According to DFT (PBEsol), ZrPt₂In₅ [I4/mmm] has a computed E_gap of 0.0 eV.
According to r2SCAN meta-GGA, TiPd₆Al₂ [C2/m] has a titanium electric field gradient (Vzz) of 1.82 ×10²¹ V/m², an EFG asymmetry (Ti) of 0.26, a magnitude of CQ(Ti) of 10.9 MHz, a highest nuclear quadrupole resonance frequency of titanium of 2.31 MHz, an aluminum electric field gradient (Vzz) of -0.68 ×10²¹ V/m² and an EFG asymmetry (Al) of 0.01.
According to r2SCAN meta-GGA, a self-trapped electron in Zn3BeS4 [I-42m] (remark: no self-trapped carrier was found) has a self-trapping energy EST of 0.00 eV.
According to DFT (PBEsol), Fe₈Pt₆CoPd [P1̄] (under 15 GPa) has a magnetic moment per atom of 1.6 μB per atom.
At the r²SCAN+rVV10 level, La₆PtAs₂S₃ [C2/m] shows a saturation magnetic polarisation Js of 0.016 T and a spin polarisation P(EF) of 7 %.
According to r2SCAN meta-GGA, La₂GeN [Cmcm] has an elastic modulus c44 of 41.3 GPa, an elastic modulus c55 of 56.0 GPa and an elastic modulus c66 of 45.7 GPa.
At the HSE06 hybrid DFT level, In₆NSb₂PAs₂ [Cm] (biaxially strained by +2.4% in the (001) plane) shows a computed E_gap of 0.0 eV.
At the r²SCAN+rVV10 level, AuIn₅Se₈ [P4̄2m] shows a mh* (ab plane) of 1.0 m₀ and a mh* along c of 20 m₀.
According to r²SCAN+rVV10 with HSE06 band edges, antimony-site tin (Sn(Sb)) in L-antimony(III) oxyfluoride (growth conditions giving the lowest defect formation energy) has a defect formation energy at the valence band maximum (q = 0) of 1.80 eV and a defect formation energy at the valence band maximum (q = -1) of 2.98 eV.
At the DFT (PBEsol) level, Rh3CuAl2 [P3m1] shows a minimum optical phonon frequency ω_min at the Γ point (imaginary modes negative) of 63.04 cm-1.
At the HSE06 hybrid DFT level, Si on Al's site in zinc-blende AlAs [F-43m] (remark: shallow levels aren't counted) shows an energetically favoured charge state throughout the gap of 1 e.
According to r²SCAN+rVV10, ordered Sr₀.₇₅Ca₀.₂₅S [Cmmm] (temperature: 600 K) has a lattice heat conductivity of 4.2 W m⁻¹ K⁻¹, a lattice contribution to thermal conductivity in the isotopically pure limit of 4.2 W m⁻¹ K⁻¹, a lattice thermal conductivity at a grain size of 100 nm of 2.7 W m⁻¹ K⁻¹, a lattice component of thermal diffusivity of 2.7 mm²/s, a heat capacity at constant volume (Cv) of 1.56 MJ/(m³ K) and a heat-capacity-weighted anharmonic phonon linewidth as a percentage of frequency of 2.8.
According to r²SCAN+rVV10, BaInTe₂ [P2₁/c] has a Ba 5d partial density of states at the Fermi level per eV per Ba atom of 0.034, an In 5s partial density of states at the Fermi level per eV per In atom of 0.15, an In 5p partial density of states at the Fermi level per eV per In atom of 0.062, a Te 5s partial density of states at the Fermi level per eV per Te atom of 0.009 and a Te 5p partial density of states at the Fermi level per eV per Te atom of 0.083.
At the r2SCAN meta-GGA level, NaCl-type tin arsenide(110) shows an E_vac − EF of 4.6 eV.
According to r²SCAN+rVV10, Sr3ZnO [Pm-3m] has an unscreened intraband plasma energy of 2.90 eV, an energy of the lowest plasmon mode of 7.56 eV, a total solar absorptance of an opaque surface of 55 %, a visible light transmittance of a 10 nm film of 52 % and an avg. Im ε_inter for λ from 800 to 2500 nm of 13.
According to r2SCAN meta-GGA, CaCo₄Sn₁₂ [Im3̄] has a Ca 3d partial density of states at the Fermi level per eV per Ca atom of 0.22, a Co 3d partial density of states at the Fermi level per eV per Co atom of 0.94, a Sn 5s partial density of states at the Fermi level per eV per Sn atom of 0.049 and a Sn 5p partial density of states at the Fermi level per eV per Sn atom of 0.35.
According to HSE03, SrPt₂GeAl [I4̄m2] has a computed E_gap of 0.0 eV.
According to r2SCAN meta-GGA, CaRh₄Ga₂Si [R3̄m] has a volume per atom of 15 Å³ per atom.
According to r²SCAN+rVV10, C12H16Br2CuN4O4 [P21/c] has a ⟨V_Bader⟩(N) of 14.8 Å³, a ⟨V_Bader⟩(H) of 4.3 Å³, a ⟨V_Bader⟩(Cu) of 9.4 Å³, a ⟨V_Bader⟩(C) of 9.8 Å³, a ⟨V_Bader⟩(O) of 17.9 Å³ and a ⟨V_Bader⟩(Br) of 39.8 Å³.
According to MACE-MPA-0+D3(BJ) (machine-learned potential), Cd₃Zn₄Se₇ [R3m] (biaxially strained by +2% in the (0001) plane) has a minimum optical phonon frequency ω_min at the Γ point (imaginary modes negative) of 19.05 cm-1.
At the SevenNet-l3i5+D3(BJ) (machine-learned potential) level, ordered HgBr₁.₅I₀.₅ [Cm] (under 0.5 GPa) (remark: without LO-TO splitting) shows a highest optical phonon frequency at Γ of 212 cm-1.
At the r2SCAN meta-GGA level, NaLi₃Sr₂Cd₁₂(112̄3) [P6̄m2] shows a surface energy γ of 0.6 J/m^2.
According to r²SCAN+rVV10 with HSE06 band edges, Fm-3m Ag(100) on P212121 As2O5(100), fit 2 (remark: this method failed a lab check: a barrier's change between two metals on one substrate) has a Schottky barrier height for electrons of 0.0296 eV and a Schottky barrier height for holes of 3.76 eV.
At the r²SCAN+rVV10 level, melt-quenched amorphous Al₀.₆₇Sc₀.₃₃O₁.₅ (remark: a learned potential made the glass) shows a harmonic specific heat at 500 K of 0.933 J/g·K and a harmonic specific heat at 600 K of 0.977 J/g·K.
According to r2SCAN meta-GGA, Cu2(OH)3Cl [P21/c] has a volume per atom of 10 Å³ per atom. Measurements on Cu2(OH)3Cl (P21/c) find a volume of 10.53 Å³/atom (294 K, diffraction).
At the r2SCAN meta-GGA level, Pr₃PS₂ [Immm] (remark: 4f levels left out) shows a computed E_gap of 0.0 eV.
According to r²SCAN+rVV10 with HSE06 band edges, silicon-site aluminum (Al(Si)) in ZnSiSb₂ [I4̄2d] (growth conditions giving the lowest defect formation energy) has a formation energy with the Fermi level at midgap of -0.37 eV.
At the r2SCAN meta-GGA level, NbVCo [Imma] shows a niobium electric field gradient (Vzz) of 1.18 ×10²¹ V/m², an EFG asymmetry (Nb) of 0.43, a magnitude of CQ(Nb) of 9.15 MHz, a highest nuclear quadrupole resonance frequency of niobium of 1.50 MHz, a vanadium electric field gradient (Vzz) of 0.80 ×10²¹ V/m² and an EFG asymmetry (V) of 0.91.
According to HSE06 hybrid DFT, Rb₂SrPaSe₄ [P2/m] has a computed E_gap of 2.3 eV.
According to DFT-LDA, AlB₃P₂As₂ [Cmm2] (remark: doubtful: it includes the strain energy of another functional's geometry) has a formation energy from the elements of -0.1 eV atom⁻¹.
According to r2SCAN meta-GGA, NaLi₂BO₃ [P2₁/c] has a pressure derivative of the band gap of 65.5 meV/GPa, a computed change in band gap per unit volumetric strain of -4.48 eV, a computed volume deformation potential of the minimum direct band gap of -4.84 eV and a B of 68.4 GPa.
According to HSE06+SOC, holes in Zn8Se7S [F-43m] has a Seebeck coefficient α for a doping density of 1e+18/cm³ at 300 K of 498 uV/K, a Seebeck coefficient α for a doping density of 1e+19/cm³ at 300 K of 303 uV/K, a Seebeck coefficient α for a doping density of 1e+20/cm³ at 300 K of 130 uV/K and a Seebeck coefficient α for a doping density of 1e+21/cm³ at 300 K of 47 uV/K.